First-principles data

Holes in As2Se2S (R-3m) was studied in r2SCAN with spin–orbit coupling (remark: The undoped crystal's own electrons and holes change the coefficient by 10 μV/K or more up to 10¹⁸ per cm³ at 600 K and up to 10¹⁹ at 900 K, and the second set's often at heavier doping and lower temperature too. Those values hang on the gap, and on giving electrons and holes the same relaxation time. r2SCAN usually makes a gap too narrow. HSE06 gives these bands a gap of 0.80 eV), where its absolute Seebeck coefficient S(T = 900 K) at doping level N = 1e+18 cm⁻³ equals 36 μV/K, its absolute Seebeck coefficient S(T = 900 K) at doping level N = 1e+19 cm⁻³ equals 423 μV/K, its absolute Seebeck coefficient S(T = 900 K) at doping level N = 1e+20 cm⁻³ equals 321 μV/K and its absolute Seebeck coefficient S(T = 900 K) at doping level N = 1e+21 cm⁻³ equals 142 μV/K. Within OFR2, Ti4Co3NiSi4 (Pm) is found to have an electronic density of states near the Fermi level (within about 0.4 eV) of 0.740 states/eV per atom. Within r2SCAN+rVV10, CsLiRuCl₆ (P312, trigonal) is found to have a net magnetic moment μ of 0.22 μ_B/atom. AuSiF₆ (P-1, triclinic) (300 K) was studied in r2SCAN+rVV10, where its 50% quantile of the κ_L-weighted phonon frequency distribution for a 100 nm grain size equals 51 cm^-1 and its 90% quantile of the κ_L-weighted phonon frequency distribution for a 100 nm grain size equals 449 cm^-1. Within r2SCAN meta-GGA, PbAl₂S₄ (Cccm, orthorhombic) (300 K) is found to have a frequency at 50% cumulative lattice thermal conductivity of 179 cm^-1 and a frequency at 90% cumulative lattice thermal conductivity of 319 cm^-1. Within DD-r2SCANH with spin-orbit coupling, SrZn₂P₂ (P-3m1, trigonal) is found to have a computed band gap of 1.57 eV. In the lab, SrZn2P2 (P-3m1) shows a band gap of 1.7 eV (powder, diffuse reflectance). a F-43m ZnTe (110)/P-4m2 CdZnTe₂ (112) [zincblende (110)] junction was studied in r2SCAN+rVV10, where its reversible work per unit area to separate the interface into two free surfaces equals 0.83 J/m², its distance between the closest film and substrate atoms equals 2.64 Å and its interface dipole Δ equals 0.02 eV. high-temperature monoclinic BiPO₄ was studied in r2SCAN with spin–orbit coupling, where its magnitude of the valence-band spin splitting equals 0.00 meV, its valence-band spin-splitting coefficient α equals 0.00 eV Å, its spin-orbit-induced spin splitting in the conduction band equals 0.00 meV and its conduction band spin splitting parameter α_c equals 0.00 eV Å. LaYNi₂Ge₄(1 1 0) (Amm2, orthorhombic) (7.4 Å thick film) was studied in HSE06 hybrid DFT, where its electronic density of states near the Fermi level (within about 0.2 eV) equals 0.370 states/eV per atom. Within r2SCAN with spin–orbit coupling, Ag₂HgSiTeSe₃ (Cm, monoclinic) (remark: The undoped crystal's own electrons and holes change the coefficient by 10 μV/K or more up to 10¹⁹ per cm³ at 600 K and up to 10²⁰ at 900 K, and the second set's often at heavier doping and lower temperature too. Those values, of which some even have their sign reversed, hang on the gap, and on giving electrons and holes the same relaxation time. r2SCAN usually makes a gap too narrow. HSE06 gives these bands a gap of 0.81 eV) is found to have a ratio of electrical conductivity to relaxation time along the highest-conductivity axis at room temperature without doping of 0.0054 ×10¹⁸ per Ω m s, a ratio of electrical conductivity to relaxation time along the highest-conductivity axis at 600 K without doping of 0.32 ×10¹⁸ per Ω m s, a ratio of electrical conductivity to relaxation time along the highest-conductivity axis at 900 K without doping of 1.5 ×10¹⁸ per Ω m s, a second-highest principal conductivity over scattering time at room temperature without doping of 0.0034 ×10¹⁸ per Ω m s, a second-highest principal conductivity over scattering time at 600 K without doping of 0.19 ×10¹⁸ per Ω m s and a second-highest principal conductivity over scattering time at 900 K without doping of 0.89 ×10¹⁸ per Ω m s. KTlO₂ (R-3m, rhombohedral) (300 K) was studied in r2SCAN meta-GGA, where its lattice thermal conductivity κ_L in the a direction equals 5.4 W m⁻¹ K⁻¹, its κ_L,b equals 5.4 W m⁻¹ K⁻¹ and its κ_ph ∥ c equals 3.3 W m⁻¹ K⁻¹. a film of Pm-3m CoGa (110) on P6₃/mmc WSe₂ (0001) was studied in r2SCAN+rVV10 with HSE06 band edges (remark: this method failed a lab check: a barrier's change between two metals on one substrate), where its n-type Schottky barrier equals 0.597 eV and its p-type Schottky barrier equals 0.818 eV. Within r2SCAN meta-GGA, Hf₆C (P-31m, trigonal) is found to have a density of 12.74 g/cm^3, a signed distance to the hull of all other phases (positive above) of 51 meV/atom, an atomisation energy per atom of 6.82 eV per atom and an electronic DOS g(E_F) of 0.53 per eV per atom. Within BLYP, Cu₂ZnZrS₄ (Pmn2₁, orthorhombic) (remark: doubtful: it includes the strain energy of another functional's geometry) is found to have a formation energy per atom of -0.96 eV per atom. Within r2SCAN+U, NiF₃ (R-3, rhombohedral) is found to have a mean Bader basin volume V_Bader of Ni of 7.2 Å3 and a mean Bader basin volume V_Bader of F of 11.9 Å3. Li on Hg's site in HgIn4As4Se (R3m) was studied in HSE06 hybrid DFT, where its (-/0) CTL above the VBM equals 0.03 eV and its (-/0) CTL below the CBM equals 0.27 eV.